First-principles data

| crystal | space group | method | remark | net moment [μB per atom] | experimental value |
|---|---|---|---|---|---|
| L12 FePt3 | - | LDA | not the ground state | 1.0 | Fe0.25Pt0.75 (alloy, Fm-3m): saturation moment per atom 0.94 μB (4.2 K, magnetization) |
| AgGdRbTe3 | #63 | r2SCAN+rVV10 | - | 1.1 | - |
| CoGeO3 | C2/c | r2SCAN+U | - | 0.0 | - |
| Cs2F5NaNbO | #107 | r2SCAN | - | 0.0 | - |